Simulation summary

KCaIBr2 in Cmcm | r2SCAN+rVV10 | field gradient Vzz (K): 0.30 ×10²¹ V/m² | field gradient's asymmetry (K): 0.70 | quadrupole coupling size (K): 0.442 MHz | highest NQR line (K): 0.239 MHz | field gradient Vzz (Ca): -0.75 ×10²¹ V/m² | field gradient's asymmetry (Ca): 0.39
rhombohedral CrSiTe3 (chromium silicon tritelluride) in R-3 | optPBE-vdW | net magnetic moment: 0.60 μB/atom; vs measured: saturation moment per atom = 0.56 μB (single crystal, 2 K, vibrating sample magnetometry)
monoclinic PbSeS in P2/m, 1/1 superlattice | DFT-HSE06 | median energy of the optical transitions: 4.527 eV
monoclinic Cd4SeTe3 in Pm, neutral cadmium-on-tellurium antisite defect (site 3 of 6), supercell of 32 atoms | DFT-HSE06 | calculated widest gap near the Fermi level: 0.806 eV | calculated gap between filled and empty levels: 0.000 eV
hexagonal CdS (cadmium monosulfide) in P6_3mc | r2SCAN+rVV10 | rms displacement along one axis at 298 K (Cd): 0.138 Å | rms displacement along one axis at 298 K (S): 0.124 Å
1T-VSeS, 1/1 superlattice | r2SCAN+D3(BJ) | volume: 18.3 Å³/atom
orthorhombic LaAg10Zn2 intermetallic in Fmmm | DFT-r2SCAN | states at the Fermi level per eV per atom of its element (La 5d): 1.14 | states at the Fermi level per eV per atom of its element (La 4f): 0.13 | states at the Fermi level per eV per atom of its element (Ag 4d): 0.044 | states at the Fermi level per eV per atom of its element (Zn 3d): 0.008
cubic titanium manganese rhodium silicide TiMnRhSi in F-43m | DFT-r2SCAN | mean electron effective mass: 0.86 m_e
tetragonal MoRh2Zn intermetallic in I4/mmm | DFT-PBEsol | resistivity times mean free path, ρλ (mean over directions): 12.51 10⁻¹⁶ Ω m² | resistivity times mean free path, ρλ (in the basal plane): 12.59 10⁻¹⁶ Ω m² | resistivity times mean free path, ρλ (along c): 12.34 10⁻¹⁶ Ω m² | Poisson's ratio (Hill average): 0.348 | longitudinal speed of sound in a polycrystal: 5.758 km/s | transverse speed of sound in a polycrystal: 2.780 km/s
monoclinic hafnium vanadium selenide Hf2VSe6 in C2/m | r2SCAN+rVV10 | density: 6.69 g/cm³
orthorhombic NaSrHg intermetallic in Pnma | r2SCAN+rVV10 | net magnetic moment: 0.00 μB/atom
cubic Li13In3 intermetallic in Fd-3m | DFT-r2SCAN | interband ε2 (3 eV): 6.3 | interband ε2 (5 eV): 2.4
monoclinic barium silver gold oxide Ba2AgAuO4 in C2/m | DFT-PBEsol | volume: 17.4 Å³/atom
Rb2YTe3O12 in R-3m | DFT-HSE06 | sizes of the largest moments within atomic spheres (O): 0.10 μB
monoclinic sodium copper sulfide Na2Cu4S3 in C2/m, nickel substitutional on copper, 4i site, fractional coordinates 0.47, 0, 0.87, growth regime where this defect forms most readily | r2SCAN with HSE06 band edges (remark: further charges may be stable) | formation energy with Fermi level at valence band top (charge +1): 1.11 eV | formation energy with Fermi level at valence band top (charge 0): 0.29 eV | formation energy with Fermi level at valence band top (charge -1): 1.30 eV
2H-tantalum disulphide | r2SCAN+D4 | bulk modulus: 49 GPa
orthorhombic LaYRu2Zn intermetallic in Imm2 | DFT-r2SCAN | calculated band gap: 0.00 eV
BaSeS3 in P21/m | r2SCAN+rVV10 | energy above hull: 71 meV/atom | cohesive energy: 3.82 eV/atom | density: 3.89 g/cm³
monoclinic In4SSe in C2/m | vdW-DF-cx | density of states within about 0.2 eV of the Fermi level: 0.286 states/eV per atom
tetragonal yttrium cobalt boride YCo2B2 in I4/mmm, neutral boron-site vacancy, μ_B at the B-rich limit | DFT-r2SCAN | unrelaxed formation energy: 2.77 eV | change of net moment: 0.0 μB
PdRhGeO6 in P42nm | DFT-r2SCAN | volume: 10.1 Å³/atom
WPt4 in I4/m | PET-OMAD-S (machine-learned potential) | formation energy: -0.31 eV/atom
rhombohedral Y2Ir3Cu intermetallic in R-3m | DFT-r2SCAN | volume: 17.4 Å³/atom
NbVNi6 in Pmm2 | DFT-r2SCAN | formation energy: -0.24 eV/atom
Ba2Au7Sb in P-4m2 | DFT-r2SCAN | calculated band gap: 0.00 eV
monoclinic InSbTe3 in P2_1/m | r2SCAN+rVV10 | formation energy: -0.26 eV/atom
triclinic indium selenide In2Se5 in P1, bismuth substitutional on selenium (site 4 of 5), sublattice concentration 1/20 | OFR2 (remark: doubtful: it includes the strain energy of another functional's geometry) | substitution energy: 0.75 eV
tetragonal AgAl intermetallic in P4/mmm, (100) surface plane, 4.3 Å thick | DFT-PBEsol | surface energy: 1.14 J/m2
NiAgSb4 in P21/c | DFT-r2SCAN | interband ε2 (3 eV): 15 | interband ε2 (5 eV): 4.6
stannite CuZn2InS4 in I-42m, N on S's site, in the growth that favours it most | r2SCAN with HSE06 band edges (remark: further charges may be stable) | formation energy with Fermi level at valence band top (charge 0): 2.84 eV | formation energy with Fermi level at valence band top (charge -1): 3.43 eV
rhombohedral Bi2Sb2Se3Te3 in R3m | r2SCAN+rVV10 | volume: 31.0 Å³/atom
triclinic C16H23N3O6 in P1 | r2SCAN+rVV10 | gap slope with pressure: -47.6 meV/GPa | calculated gap slope with log volume: 0.63 eV | calculated least direct gap slope with log volume: 0.63 eV | hydrostatic bulk modulus: 13.3 GPa